Calculated properties

Mn2VBr6 in Pnnm, #58; r²SCAN+U+rVV10; max. AM spin splitting: 0.17 eV; avg. altermagnetic splitting ΔE_avg: 0.008 eV; energy by which the lowest altermagnetic ordering is favored over its best non-AM competitor: 3.6 meV per magnetic atom
Sc2GaN3 in Immm, #71; WC; formation energy from the elements: -1.6 eV/atom
Na2PdC2 in P-3m1, #164; r²SCAN; magnetic moment: 0.0 μB per atom
LiSiBO4 in I-4, #82; G₀W₀@r²SCAN; smallest direct energy gap from single-shot GW with r²SCAN orbitals and eigenvalues: 10.83 eV; lowest direct bandgap relative to the fundamental bandgap (one-shot GW from r2SCAN): 0.55 eV
Nb3Rh in Pm-3n; r²SCAN; volume per atom: 17 Å³ per atom; vs observed: volume 16.73 Å³/atom (diffraction)
PbH2 in P42/mnm, #136; r²SCAN; DOS within ~0.2 eV of E_F: 0.132 states/eV per atom
Ca2TiO4 in Pbca; PBEsol; magnetic moment: 0.0 μB per atom
wurtzite BN, -2.25% isotropic strain within the (0001) plane; GW (G₀W₀@PBEsol); computed E_g: 6.5 eV; vs observed: unstrained BN (hexagonal, P63/mmc): band gap 6.0 eV (direct)
CaLa4Te7 in P-3m1; HSE06; computed E_g: 1.8 eV
CaPtF6 in R-3, #148; r²SCAN; volume per atom: 15 Å³ per atom; vs observed: volume 14.64 Å³/atom (diffraction)
CaSr2Bi2 in P-3m1, #164; WC; computed minimum vertical band gap: 0.153 eV
Zr4CN3 in Pm-3m, #221; r²SCAN; volume per atom: 12 Å³ per atom
LiSi2N3 in Cmc21, #36, +1.12% [100]/[001] shear strain; LDA (remark: without LO-TO splitting); highest Γ-point phonon frequency: 1071 cm⁻¹
cubic CeO2, uniaxially strained by +2% along [111]; WC (remark: doubtful); harmonic mean of the directional hole effective masses: 1.364 m_e
CuAl5 in P2/m, #10; r²SCAN; lowest optical phonon frequency at Γ (imaginary shown as negative): 91.74 cm⁻¹
Be2TiO4 in R-3, #148; r²SCAN; magnetic moment: 0.0 μB per atom